Simulation summary

We ran PBEsol+DMFT at 600 K with a fixed double counting on Co2Ga3 (space group P-3m1) (double counting: fixed, bands: pbesol, kelvin: 600) and found that its magnetic-ion contribution to the states at the poorer edge of the DMFT gap (0 if there is no gap or a wide band sets it) is 0.00 % and its electronic heat capacity coefficient by DMFT is 17.0 mJ/(mol K²).
We ran DFT (r2SCAN) on the Ti-Mn-Pd compound Ti₂MnPd (space group P4/mmm, No. 123) and found that its energy above the convex hull is 0.0 meV per atom, its crystal binding energy relative to isolated atoms is 4.57 eV per atom, its density of states at the Fermi level is 0.81 per eV per atom, its Sommerfeld parameter γ from the bare DOS at EF is 7.64 mJ/(mol K²) and its ρ is 7.50 g/cm3.
Measurements on RuTe2 (Pa-3) find a heat capacity of 72.42 J/(mol K) (powder, 298.15 K, adiabatic calorimetry). We ran r2SCAN, quasi-harmonic to first order, at constant pressure, with the electrons' part, if any on pyrite-type RuTe₂ and found that its heat capacity at constant pressure at 300 K (r2SCAN) is 71.7 J/(mol K).
When CaMg8Ag4 (space group I4/mmm) is calculated with DFT (r2SCAN), the energy above the convex hull is 11 meV per atom, the crystal binding energy relative to isolated atoms is 2.26 eV per atom, the density of states at the Fermi level is 0.42 per eV per atom, the Sommerfeld parameter γ from the bare DOS at EF is 12.9 mJ/(mol K²) and the ρ is 4.05 g/cm3.
We ran PBEsol+DMFT on the Ta-Zr-Cr-Ru compound TaZrCrRu (space group P4mm, No. 99) and found that its γel is 11.452 mJ/(mol K²).
We ran PBEsol+DMFT on CoNi4 (space group C2/m) and found that its γel is 106.80 mJ/(mol K²).
We ran PBEsol+DMFT on the Sc-Co-Cu-Ga compound Sc₄CoCu₂Ga (space group R3̄m, No. 166) and found that its γel is 10.272 mJ/(mol K²).
We ran DFT (r2SCAN) on the Sc-Mg-Rh-Cu compound Sc₅Mg₂Rh₂Cu (space group P4/mbm, No. 127) and found that its energy above the convex hull is 54 meV per atom, its crystal binding energy relative to isolated atoms is 4.28 eV per atom, its density of states at the Fermi level is 0.78 per eV per atom, its Sommerfeld parameter γ from the bare DOS at EF is 18.3 mJ/(mol K²) and its ρ is 4.43 g/cm3.
We ran PBEsol+DMFT on Fe4PdAl5 (space group P4/mmm) and found that its γel is 40.90 mJ/(mol K²).
When the Zr-Fe-Al compound Zr₂FeAl₃ (space group P6₃/mmc, No. 194) is calculated with PBEsol+DMFT (remark: not the ground state), the γel is 23.046 mJ/(mol K²).
We ran PBEsol+DMFT on the Sc-Hf-Ta-Ru compound Sc₃Hf₂TaRu₆ (space group Cmmm, No. 65) and found that its γel is 8.78 mJ/(mol K²).
We ran DFT (r2SCAN) on the Ir-Zn-In compound Ir₃ZnIn₂ (space group P4/mmm, No. 123) and found that its energy above the convex hull is 62 meV per atom, its crystal binding energy relative to isolated atoms is 4.78 eV per atom, its density of states at the Fermi level is 0.20 per eV per atom, its Sommerfeld parameter γ from the bare DOS at EF is 2.82 mJ/(mol K²), its ρ is 15.41 g/cm3 and its SOC-corrected formation energy is -0.149 eV per atom.